Simulation summary

Within HSE, the rhombohedral barium zirconium borate (10-14) surface (#167) (outermost layer O, subsurface B, O, O and BaZr, from the bulk band edges) is found to have a surface electron affinity χ of 2.00 eV.

Within r²SCAN, triclinic TiAl₂Ca₃Si₃O₁₃F₂ (#2) is found to have an Al 3p orbital occupancy per atom of 0.6, an aluminum 3p band centre (filled states only, valence band top at zero) of -4.77 eV, a Ti 3d orbital occupancy per atom of 1.9, a titanium 3d band centre (filled states only, valence band top at zero) of -2.99 eV, a Si 3p orbital occupancy per atom of 0.9 and a silicon 3p band centre (filled states only, valence band top at zero) of -3.91 eV.

Within r²SCAN with HSE06 band edges, Ga_{Be} in tetragonal beryllium monoxide (#136) is found to have an ε(+/-) − E_v of 6.59 eV, an E_c − ε(+/-) of 2.55 eV, an ε(-/3-) − E_v of 8.35 eV and an E_c − ε(-/3-) of 0.79 eV.

Within r²SCAN, the hexagonal SrLiP (10-11) surface (#194) is found to have a surface formation energy of 0.75 J m⁻².

trigonal carborundum (#156) (ε_[1-100] = -2%, uniaxial) was studied in PET-OMAD-S (machine-learned potential), where its mean atomic volume equals 10.2 Å³/atom. Experiment gives unstrained SiC (27-layer polytype, R3m) a volume of 10.34 Å³/atom (diffraction).

Ce at the Bi position in tetragonal scheelite BiVO4 (in the growth that favours it most) was studied in r²SCAN with HSE06 band edges, where its E_form at the VBM (q = +1) equals -1.68 eV, its E_form at the VBM (q = 0) equals 0.19 eV and its E_form at the VBM (q = -1) equals 3.55 eV.

orthorhombic sodium magnesium orthophosphate (#62) was studied in r²SCAN, where its energy above the convex hull equals 0.0 meV atom⁻¹, its atomization energy per atom equals 5.21 eV/atom and its ρ equals 3.05 g/cc.

Within r²SCAN+rVV10 with HSE06 band edges, rhombohedral TlBiS₂(01-12)/cubic Si(110), coincidence cell 2 is found to have a hole barrier from TlBiS₂ into Si of -0.0861 eV and an electron barrier from Si into TlBiS₂ of -0.805 eV.

Within r²SCAN, orthorhombic Ru₂CaSiC (#63) (remark: metallic, and in good metals electrons carry most of the heat) is found to have a ratio of bulk modulus to shear modulus of 2.68, a longitudinal sound velocity of 6.37 km s⁻¹, a v_t of 3.18 km s⁻¹, an average acoustic velocity of 3.57 km s⁻¹, a Debye temp. of 430 K and a theoretical minimum κ_L of 1.2 W/mK.

tetragonal InCu₂Y₂ (#127) was studied in r²SCAN, where its ω_p (E ∥ a) equals 3.3 eV and its c-axis plasma frequency equals 5.0 eV.

Within r²SCAN+rVV10, C7H5N (Pc) is found to have an average atomic basin volume of carbon from Bader analysis of 11.9 Å3, an average atomic basin volume of hydrogen from Bader analysis of 6.3 Å3 and an average atomic basin volume of nitrogen from Bader analysis of 15.6 Å3.

Within r²SCAN, monoclinic MgTe₃O₈ (#15) is found to have a principal EFG component V_zz at the Mg site of -0.74 ×10²¹ V/m², an asymmetry parameter of the electric field gradient at Mg of 0.95, an absolute value of the nuclear quadrupole coupling constant of magnesium of 3.56 MHz and a highest Mg NQR frequency of 0.948 MHz.

V3Co2Rh3 (Immm) was studied in r²SCAN, where its relative change in magnetic moment per unit volumetric strain, (dM/M)/(dV/V) equals 4.71 and its bulk modulus equals 192 GPa.

tetragonal ScBaP (#129) was studied in r²SCAN+rVV10, where its principal EFG component V_zz at the Ba site equals -5.44 ×10²¹ V/m², its asymmetry parameter of the electric field gradient at Ba equals 0.00, its absolute value of the nuclear quadrupole coupling constant of barium equals 31.0 MHz, its highest Ba NQR frequency equals 15.5 MHz, its principal EFG component V_zz at the Sc site equals 0.14 ×10²¹ V/m² and its asymmetry parameter of the electric field gradient at Sc equals 0.00.

orthorhombic W₃NbTe₆Se₂ (#25) was studied in r²SCAN+rVV10, where its shear modulus μ equals 30.6 GPa, its Young's modulus E equals 74.1 GPa, its negative ratio of transverse to axial strain equals 0.21, its ρ equals 8.75 g/cc, its bulk modulus equals 35.3 GPa and its A_U equals 2.6.

tetragonal germanium monophosphide was studied in r²SCAN, where its shear modulus μ equals 58.5 GPa, its Young's modulus E equals 143 GPa, its negative ratio of transverse to axial strain equals 0.22, its ρ equals 4.81 g/cc, its bulk modulus equals 83.5 GPa and its A_U equals 1.5. Experimentally, it has a density of 4.9 g/cm³ (tetragonal high-pressure phase (distorted NaCl), quenched, X-ray density).